Measured properties

| formula | unit cell volume, measured |
|---|---|
| Na2Sb4O7 (C2/c, 52 atoms per cell, diffraction) | 915.8 Å³, or 17.61 Å³ per atom |
| CoS (NiAs type, P63/mmc, 4 atoms per cell) | 51.05 Å³, or 12.76 Å³ per atom |
| Y3Ni (cementite Fe3C-type orthorhombic, Pnma, 16 atoms per cell, Pnma setting, powder XRD) | 423.3 Å³, or 26.46 Å³ per atom |
| FeH4C6Br2N2 (Pmc21, Z = 2, 298 K, diffraction) | 446.1 Å³, or 14.87 Å³ per atom |
| LuTaO4 (P2/c, Z = 2, diffraction) | 143.1 Å³, or 11.92 Å³ per atom |
| KInS2 (α-NaFeO2 type, R-3m, hexagonal axes, Z = 3, normal conditions, quenched high-pressure phase) | 283.4 Å³, or 23.62 Å³ per atom |
| Cs4UGe8O20 (P21/c, Z = 2, 296 K, diffraction) | 1126 Å³, or 17.05 Å³ per atom |
| YbH3CN3 (P63/m, 16 atoms per cell, 293 K, diffraction) | 159.8 Å³, or 9.99 Å³ per atom |
| RbReO4 (scheelite, I41/a, Z = 4) | 443.4 Å³, or 18.47 Å³ per atom |
| Rb4B9S9 (P-1, Z = 2, diffraction) | 973.2 Å³, or 22.12 Å³ per atom |
| BaMg2Bi2 (P-3m1, Z = 1, diffraction) | 168.1 Å³, or 33.63 Å³ per atom |
| Ba3Lu2Zn5O11 (F-43m, Z = 8, diffraction) | 2434 Å³, or 14.49 Å³ per atom |
| Mg2Pb (Fm-3m, 12 atoms per cell) | 316.5 Å³, or 26.38 Å³ per atom |
| NaF (rocksalt, Fm-3m, Z = 4) | 97.97 Å³, or 12.25 Å³ per atom |
| BaGaF5 (P212121, 28 atoms per cell, diffraction) | 392.5 Å³, or 14.02 Å³ per atom |
| MgO (Fm-3m, 8 atoms per cell, 300 K, diffraction) | 74.81 Å³, or 9.35 Å³ per atom |
| Cs2ReCl6 (Fm-3m, Z = 4, 7 K, powder X-ray diffraction) | 1046 Å³, or 29.06 Å³ per atom |
| PrCd (P4/mmm, Z = 1, diffraction) | 55.43 Å³, or 27.72 Å³ per atom |
| Be3N2 (P63/mmc, 10 atoms per cell, diffraction) | 67.77 Å³, or 6.78 Å³ per atom |
| ZrO2 (cubic fluorite, Fm-3m, 12 atoms per cell, 2673 K, undoped) | 145.3 Å³, or 12.11 Å³ per atom |
| Yb4S3(Si2O7) (tetragonal, I41/amd, Z = 8, single crystal) | 1775 Å³, or 13.87 Å³ per atom |
| C8H6F3NO (P-1, 38 atoms per cell, 150 K, diffraction) | 391.3 Å³, or 10.30 Å³ per atom |
| H2C2IF3 (I41/a, Z = 16, 100 K, diffraction) | 1937 Å³, or 15.14 Å³ per atom |
| CuCo2S4 (normal cubic spinel, Fd-3m, Z = 8, powder XRD) | 850.6 Å³, or 15.19 Å³ per atom |
| LaCrS2O (Pnma, Z = 4, diffraction) | 348.2 Å³, or 17.41 Å³ per atom |
| InFeBr3 (Pnma, Z = 4) | 558.2 Å³, or 27.91 Å³ per atom |
| PtO2 (hexagonal, P-3m1, 3 atoms per cell) | 34.42 Å³, or 11.47 Å³ per atom |
| MoS2 (R3m, hexagonal axes, 9 atoms per cell, diffraction) | 159.6 Å³, or 17.73 Å³ per atom |
| K2NaMoF6 (cubic elpasolite, Fm-3m, 40 atoms per cell) | 614.3 Å³, or 15.36 Å³ per atom |
| K3VCO8 (Cm, Z = 2, 296 K, diffraction) | 393.5 Å³, or 15.14 Å³ per atom |
| CrS (NiAs type, P63/mmc, 4 atoms per cell) | 59.93 Å³, or 14.98 Å³ per atom |
| TmCo3B2 (P6/mmm, 6 atoms per cell, diffraction) | 65.13 Å³, or 10.85 Å³ per atom |